First-principles data

Crystal  Symmetry  Case  Method  Remark  Highest zone-center phonon [cm-1]  observed
ScIn(PO4)2  I-4m2  -  DFT (r2SCAN)  without LO-TO splitting  1080  -
CuSeO3·2H2O  P212121  -  DFT (r2SCAN)  without LO-TO splitting  3631  -
monoclinic Hg2Br3I  Cm  -  rVV10  without LO-TO splitting  209  -
monoclinic Zr3Se4Te2  C2/m  -  rVV10  without LO-TO splitting  228  -
monoclinic SnHfO4  C2/m  -  rVV10  without LO-TO splitting  588  -
trigonal Hg2Mg2SSe3  P3m1  at the lattice parameters of Cd2Hg2SSe3  DFT (r2SCAN)  without LO-TO splitting  328  -
tetragonal GaCdNi4Ti2  P4/mmm  -  hybrid DFT (HSE06)  without LO-TO splitting  301  -
zircon-type yttrium chromate(V)  -  -  r2SCAN+U  without LO-TO splitting  895  highest zone-centre phonon 863.1 cm⁻¹ (powder, Raman)